Computed values

formula	space group	experiment	functional	volume [Å^3/atom]
TlAuCl4	P-1	TlAuCl4 (C2/c): volume = 28.26 Å³/atom (diffraction)	r2SCAN+rVV10	27.2